Calculated properties

We ran DFT-PBEsol on intermetallic MgZrFe4 (F-43m) and found that its shear modulus is 87 GPa and its Young's modulus is 222 GPa.
We ran DFT-r2SCAN on the strontium magnesium niobium oxide Sr3MgNb2O9 (P-3m1) and found that its shear modulus is 90.2 GPa, its Young's modulus is 225 GPa, its Poisson ratio is 0.25, its density is 5.32 g/cm³, its hydrostatic bulk modulus is 151 GPa and its universal anisotropy index is 0.01. When it is measured, the density is 5.378 g/cm³ (hexagonal perovskite, ceramic, X-ray density).
When intermetallic SrCuGa2 (R-3m) is calculated with DFT-r2SCAN, the shear modulus is 32.8 GPa, the Young's modulus is 82.7 GPa, the Poisson ratio is 0.26, the density is 5.52 g/cm³, the hydrostatic bulk modulus is 56.4 GPa and the universal anisotropy index is 1.5.
When the iron cobalt boride Fe3Co2B2 (Cmmm) is calculated with DFT-r2SCAN, the shear modulus is 141 GPa and the Young's modulus is 346 GPa.
We ran r²SCAN+U on the strontium iron aluminum oxide Sr2FeAl3O8 (P2_1) and found that its shear modulus is 42.6 GPa, its Young's modulus is 108 GPa, its Poisson ratio is 0.27, its density is 3.71 g/cm³, its hydrostatic bulk modulus is 75.4 GPa and its universal anisotropy index is 0.26.
When the calcium oxide CaO3 (Aea2) is calculated with DFT-r2SCAN, the shear modulus is 29 GPa and the Young's modulus is 78 GPa.
When HgCdO2 (Pnnm) is calculated with r²SCAN+rVV10, the shear modulus is 21 GPa and the Young's modulus is 59 GPa.
We ran DFT-r2SCAN on Ni3(O2)4 (R-3) and found that its shear modulus is 82 GPa and its Young's modulus is 207 GPa.
When intermetallic Co7Pd (Fm-3m) is calculated with DFT-r2SCAN, the shear modulus is 89.5 GPa, the Young's modulus is 234 GPa, the Poisson ratio is 0.31, the density is 9.40 g/cm³, the hydrostatic bulk modulus is 202 GPa and the universal anisotropy index is 1.8.
When MgTi3Zn4 (Pmmm) is calculated with DFT-r2SCAN, the shear modulus is 45.3 GPa, the Young's modulus is 118 GPa, the Poisson ratio is 0.31, the density is 5.70 g/cm³, the hydrostatic bulk modulus is 102 GPa and the universal anisotropy index is 6.7.
When CaLaSeS (R3m) is calculated with r²SCAN+rVV10, the shear modulus is 39.7 GPa, the Young's modulus is 99.8 GPa, the Poisson ratio is 0.26, the density is 4.74 g/cm³, the hydrostatic bulk modulus is 68.1 GPa and the universal anisotropy index is 1.3.
When AlSiP (P3m1) is calculated with DFT-r2SCAN, the shear modulus is 56.0 GPa, the Young's modulus is 139 GPa, the Poisson ratio is 0.24, the density is 2.32 g/cm³, the hydrostatic bulk modulus is 90.6 GPa and the universal anisotropy index is 0.41.
We ran DFT-r2SCAN on intermetallic Y3CuZn (Cmcm) and found that its shear modulus is 33.8 GPa, its Young's modulus is 85.4 GPa, its Poisson ratio is 0.26, its density is 5.45 g/cm³, its hydrostatic bulk modulus is 59.7 GPa and its universal anisotropy index is 0.11.
We ran r²SCAN+rVV10 on Mn2Te2Se (R-3m) and found that its shear modulus is 15.1 GPa, its Young's modulus is 39.6 GPa, its Poisson ratio is 0.31, its density is 6.08 g/cm³, its hydrostatic bulk modulus is 31.2 GPa and its universal anisotropy index is 1.9.
We ran r²SCAN+rVV10 on the rubidium potassium bismuth bromide RbK2BiBr6 (R3) and found that its shear modulus is 3.6 GPa, its Young's modulus is 10.0 GPa, its Poisson ratio is 0.38, its density is 3.61 g/cm³, its hydrostatic bulk modulus is 13.3 GPa and its universal anisotropy index is 1.2.
We ran DFT-r2SCAN on intermetallic CrRh5Al4 (P4/mmm) and found that its shear modulus is 108 GPa, its Young's modulus is 275 GPa, its Poisson ratio is 0.27, its density is 8.38 g/cm³, its hydrostatic bulk modulus is 204 GPa and its universal anisotropy index is 0.30.
When the ruthenium vanadium chloride RuVCl6 (P31m) is calculated with r²SCAN+U+rVV10, the shear modulus is 9.4 GPa, the Young's modulus is 24.1 GPa, the Poisson ratio is 0.28, the density is 3.26 g/cm³, the hydrostatic bulk modulus is 15.2 GPa and the universal anisotropy index is 5.3.
We ran DFT-r2SCAN on the indium titanium niobium oxide InTiNb2O6 (P6_3/mcm) and found that its shear modulus is 94 GPa and its Young's modulus is 237 GPa.
When Hf2OsRh (Fm-3m) is calculated with DFT-r2SCAN, the shear modulus is 59 GPa and the Young's modulus is 162 GPa.
We ran DFT-r2SCAN on Y8AsP3Se4 (R-3m) and found that its shear modulus is 55.5 GPa, its Young's modulus is 136 GPa, its Poisson ratio is 0.23, its density is 5.23 g/cm³, its hydrostatic bulk modulus is 83.8 GPa and its universal anisotropy index is 0.67.
When the tantalum vanadium carbide Ta3V3C (Fd-3m) is calculated with DFT-r2SCAN, the shear modulus is 100 GPa, the Young's modulus is 262 GPa, the Poisson ratio is 0.31, the density is 11.8 g/cm³, the hydrostatic bulk modulus is 230 GPa and the universal anisotropy index is 0.05.
We ran DFT-r2SCAN on intermetallic Y5PtCu4 (P4/mmm) and found that its shear modulus is 37.5 GPa, its Young's modulus is 97.4 GPa, its Poisson ratio is 0.30, its density is 7.11 g/cm³, its hydrostatic bulk modulus is 81.5 GPa and its universal anisotropy index is 0.00.
We ran DFT-r2SCAN on Bi2CdO6 (P321) and found that its shear modulus is 42.2 GPa, its Young's modulus is 113 GPa, its Poisson ratio is 0.34, its density is 8.32 g/cm³, its hydrostatic bulk modulus is 120 GPa and its universal anisotropy index is 0.14.
When the barium calcium silicide BaCaSi (P4/nmm) is calculated with DFT-r2SCAN, the shear modulus is 17.8 GPa, the Young's modulus is 45.0 GPa, the Poisson ratio is 0.27, the density is 3.37 g/cm³, the hydrostatic bulk modulus is 32.0 GPa and the universal anisotropy index is 0.60.
When 1T-PtSe2 (P-3m1) is calculated with r²SCAN+D4, the shear modulus is 28 GPa and the Young's modulus is 68 GPa.
When intermetallic Ti3V3Pt2 (R32) is calculated with DFT-r2SCAN, the shear modulus is 95.8 GPa, the Young's modulus is 245 GPa, the Poisson ratio is 0.28, the density is 9.66 g/cm³, the hydrostatic bulk modulus is 184 GPa and the universal anisotropy index is 0.04.
When wurtzite CuH is calculated with DFT-r2SCAN, the shear modulus is 36.6 GPa, the Young's modulus is 99.7 GPa, the Poisson ratio is 0.36, the density is 6.81 g/cm³, the hydrostatic bulk modulus is 119 GPa and the universal anisotropy index is 0.01. Measurements on it find a density of 6.38 g/cm³ (wurtzite (B4)) and a bulk modulus of 72 GPa (wurtzite, powder, equation of state from earlier experiment).
We ran DFT-r2SCAN on cubic BaSnO3 and found that its shear modulus is 103 GPa and its Young's modulus is 253 GPa. Measurements on it find a shear modulus of 99.9 GPa (cubic, ceramic) and a Young's modulus of 244 GPa (cubic, ceramic, 298 K, about 95% dense).
We ran r²SCAN+rVV10 on the cesium magnesium chloride Cs3Mg2Cl7 (I4/mmm) and found that its shear modulus is 10.4 GPa, its Young's modulus is 27.8 GPa, its Poisson ratio is 0.34, its density is 3.37 g/cm³, its hydrostatic bulk modulus is 28.6 GPa and its universal anisotropy index is 3.5.
When Ti6NiPd (Pm-3) is calculated with DFT-PBEsol, the shear modulus is 46 GPa and the Young's modulus is 126 GPa.
We ran DFT-r2SCAN on scheelite LiYF4 and found that its shear modulus is 33.8 GPa, its Young's modulus is 89.9 GPa, its Poisson ratio is 0.33, its density is 4.00 g/cm³, its hydrostatic bulk modulus is 86.2 GPa and its universal anisotropy index is 0.99. Experiment gives LiYF4 (I41/a) a shear modulus of 35 GPa (Voigt average of ultrasonic elastic constants), a Young's modulus of 75 GPa, a Poisson's ratio of 0.33 (laser rod material), a density of 3.95 g/cm³ (scheelite, single crystal) and a bulk modulus of 81 GPa.
When the silver manganese oxide AgMn3O8 (C2/m) is calculated with r²SCAN+U, the shear modulus is 31.2 GPa, the Young's modulus is 80.9 GPa, the Poisson ratio is 0.30, the density is 4.44 g/cm³, the hydrostatic bulk modulus is 56.1 GPa and the universal anisotropy index is 2.3.